Simulation summary

formula, symmetry, case, lab value, method, remark, result
zinc-blende ZnSe, F-43m, +3% biaxial strain in the (110) plane, "unstrained ZnSe (zincblende, F-43m): band gap = 2.67 eV", DFT (PBEsol), -, calculated band gap E_g 0.88 eV
Fe2MoO4, Imm2, -, -, DFT (r2SCAN), -, mean atomic volume 11.0 Å^3/atom
molybdenum tungsten sulfide MoW2S6, "Cm, monoclinic", "nanosheet, 2 layers thick", -, r2SCAN+D3(BJ), -, cleavage energy 0.47 J/m²
2H-SiC, P63mc, -, volume = 10.34 Å³/atom (diffraction), PBE+D4, -, mean atomic volume 10.3 Å^3/atom
CuPt-ordered In2SbAs, "R3m, rhombohedral", "+2.4% (0001) biaxial strain, out-of-plane dimension fixed", -, DFT (PBE), doubtful, "near-Fermi-level density of states (DOS, window half-width ≈ 0.2 eV) 0.040 states/eV per atom"
Cs6PtS2, P-3m1, -, -, the RPA on the volume (on PBEsol's orbitals), -, V_0 (RPA) 44.18 Å^3/atom
intermetallic MoRuCo2, "P4/mmm, tetragonal", -, -, DFT (r2SCAN), -, ρλ perpendicular to the c-axis 10.82 10⁻¹⁶ Ω m²; ρ × λ parallel to the c axis 7.402 10⁻¹⁶ Ω m²
Ti5Si3O, "P6_3/mcm, hexagonal", -, -, DFT (r2SCAN), -, modulus of rigidity 125 GPa; tensile modulus 303 GPa
K2NiF4-type Sr2SnO4, "I4/mmm, tetragonal", +2% isotropic strain within the (001) plane, -, CHGNet 0.3.0 (machine-learned potential), -, E_strained − E_unstrained 5.854 meV per atom; half-trace of the in-plane stress tensor (compression negative) 2.840 GPa
SrPtIn, Pnma, -, -, DFT (r2SCAN), -, mass density 8.98 g/cm³; formation energy ΔE_cp relative to the most competing phases -16 meV per atom; cohesive energy of the solid 4.17 eV per atom; total density of states (TDOS) at E_F 0.48 per eV per atom
lithium thorium antimonide LiThSb, "I4/mmm, tetragonal", -, -, DFT (PBEsol), -, electron-phonon resistivity at 300 K 33.1 μΩ cm
Cr(OH)2, "C2/m, monoclinic", -, -, DFT (r2SCAN), -, magnetic moment 0.00 μB per atom
NaSrPd4, Cmmm, "(010) surface, another cut", -, DFT-LDA, -, surface energy γ 1.20 J/m²
"CuInSe2, doped with 10^15.7 cm⁻³ Li, grown at 640 °C with anion share 1 and copper share 0.8", -, -, -, VASP (PBEsol with hybrid band edges), -, log₁₀ of the free-hole density n_h in cm⁻³ 17.18; acceptor transition level relative to the VBM 0.0386 eV; common logarithm of the compensating charge per cubic centimetre 20.49; supersaturation Δμ -1.11 eV
lithium barium fluoride Li2BaF4, "P2, monoclinic", -, -, DFT (r2SCAN), -, formation energy ΔE_cp relative to the most competing phases 52 meV per atom
MoO2F2, "Cc, monoclinic", -, -, DD-r2SCANH with spin-orbit coupling, -, calculated band gap E_g 6.50 eV